Crystal & Symmetry & Case & Theory & Result & experiment \\
\hline
TiThBr4Cl4 & I-4 & - & HSE06 & calculated minimum direct band gap 3.22 eV & - \\
Bi4Si3O12 & I-43m & spin-unpolarized & r2SCAN & calculated minimum direct band gap 4.61 eV & Bi4Si3O12 (I-43d): optical gap 4.35 eV (single crystal, transmission cut-off wavelength) \\
InKS2 & I4/mcm & - & HSE06+D3 & calculated minimum direct band gap 3.41 eV; mass per unit volume 3.80 g/cc; formation energy with respect to competing phases -57 meV per atom & - \\
Nb2KO3N & Pmm2 & - & HSE06 & calculated minimum direct band gap 0.96 eV & - \\
BeZnTe2 & P-4m2 & - & HSE06 & calculated minimum direct band gap 2.79 eV & - \\
ZnCuYP2 & P3m1 & - & HSE06 & calculated minimum direct band gap 1.39 eV & - \\
monoclinic NbYO4 & - & - & r2SCAN+rVV10 & calculated minimum direct band gap 4.30 eV & optical gap 4.3 eV (luminescence excitation spectrum) \\
CdSeO4 & Cmcm & - & HSE06 & calculated minimum direct band gap 4.32 eV & - \\
CsZnSb & P-6m2 & - & HSE06 & calculated minimum direct band gap 1.29 eV & - \\
NaMn2FeO6 & Cm & - & PBE & calculated minimum direct band gap 0.10 eV & - \\
InCl & Pnma & - & PBE & calculated minimum direct band gap 1.89 eV & - \\
HgMgSiS4 & I-4 & - & r2SCAN & calculated minimum direct band gap 2.92 eV & - \\
RbXeF3 & P63/mmc & - & HSE06 & calculated minimum direct band gap 3.27 eV & - \\
AuAgCs2Cl6 & C2221 & - & HSE06 & calculated minimum direct band gap 2.93 eV & - \\
LiAsO2 & Iba2 & - & r2SCAN & calculated minimum direct band gap 3.73 eV & - \\
GeF2 & Ama2 & spin-unpolarized & r2SCAN & calculated minimum direct band gap 4.64 eV & - \\
ZnAcAsO & P4/nmm & - & HSE06 & calculated minimum direct band gap 1.10 eV & - \\
Rb2LiLuCl6 & I4/m & - & HSE06 & calculated minimum direct band gap 6.81 eV & - \\
Na3Ge2Cl7 & P1 & - & HSE06 & calculated minimum direct band gap 4.67 eV & - \\
alpha-ZnP2O6 & - & - & r2SCAN & calculated minimum direct band gap 5.77 eV & - \\
NbLu2LiO6 & R3 & - & HSE06 & calculated minimum direct band gap 5.80 eV; mass per unit volume 7.16 g/cc & - \\
BaAu2Se2 & C2/m & - & r2SCAN & calculated minimum direct band gap 1.16 eV & - \\
Na2PtH4 & I4/mmm & - & HSE06 & calculated minimum direct band gap 3.24 eV & - \\
AuLaS2 & P21/c & - & HSE06 & calculated minimum direct band gap 2.66 eV & - \\